Calculated properties

Task: estimate the HSE result for monoclinic C2H9MnNO7P2 in Cc.
Answer: calculated band gap 5.68 eV

Q: What does HSE give for trigonal Ti2Sn2PtS10 in P-3m1?
A: The calculated band gap is 0.98 eV.

Q: What does r2SCAN-L give for Y4Ir3Au in P4/mmm (at 1.5 GPa)?
A: The calculated band gap is 0.00 eV.

Q: What does HSE give for hexagonal Cs2Zn2AsSb in P-6m2?
A: The calculated band gap is 0.33 eV.

Task: estimate the HSE06+D3(BJ) result for HfTiSe4 in P2/m (at 2 GPa).
Answer: calculated band gap 0.00 eV

Task: estimate the DFT-LDA result for orthorhombic BeCd2SSe2 in Imm2 (on the lattice of BeZn2SSe2).
Answer: calculated band gap 1.38 eV

Task: estimate the HSE result for a (11-20) slab of rhombohedral YScAl2N4 in R3m (4.7 Å film).
Answer: calculated band gap 2.04 eV

Q: What does r2SCAN+rVV10 give for CsVPS5 in P-1?
A: The calculated band gap is 0.21 eV.

Q: What does r2SCANh give for wurtzite BP in P63mc (+1% uniaxial strain along [11-20])?
A: The calculated band gap is 1.71 eV.
In experiments on unstrained BP (F-43m), the band gap is 2.0 eV (300 K).

Q: What does DD-r2SCANH with spin-orbit coupling give for CsLaCdSe3 in Cmcm?
A: The calculated band gap is 3.60 eV.

Task: estimate the r²SCAN result for monoclinic Sr2Ag3RuO6 in C2/m.
Answer: calculated band gap 0.85 eV

Q: What does HISS give for a (0 1 0) slab of monoclinic Pb4SSe3 in C2/m (8.6 Å film)?
A: The calculated band gap is 1.91 eV.

Task: estimate the HSE result for EuClF in P4/nmm.
Answer: calculated band gap 3.06 eV

Q: What does HSE give for a (10-10) slab of hexagonal YbAuIn in P-62m (6.7 Å film)?
A: The calculated band gap is 0.00 eV.

Task: estimate the HSE result for hexagonal KCr3Se3 in P63/m.
Answer: calculated band gap 1.65 eV

Q: What does HSE give for rhombohedral Ca2AtBr3 in R-3m?
A: The calculated band gap is 4.72 eV.

Q: What does BEEF-vdW give for cubic Co7Au in Fm-3m (on the lattice of Co7Cu)?
A: The calculated band gap is 0.00 eV.

Task: estimate the GGA-PBEsol result for monoclinic Ag2CdThTe4 in P2/m.
Answer: calculated band gap 0.00 eV

Q: What does HSE give for monoclinic NaSr2OsO6 in P21/c?
A: The calculated band gap is 1.10 eV.

Task: estimate the r²SCAN result for monoclinic Zr2Ni3Al9 in C2/c.
Answer: calculated band gap 0.00 eV

Q: What does HISS+SOC give for Ti4PAsBiSb in P2/m (-1.5% biaxial strain in the (001) plane)?
A: The calculated band gap is 0.00 eV.

Task: estimate the mBJ result for trigonal Mg8Te7O in P3m1.
Answer: calculated band gap 1.82 eV

Q: What does HSE give for trigonal Sc2CBr2 in P-3m1?
A: The calculated band gap is 1.49 eV.

Q: What does HSE03 give for a 2D slab of monoclinic TiMoSe4 in C2/m (2 layers)?
A: The calculated band gap is 0.00 eV.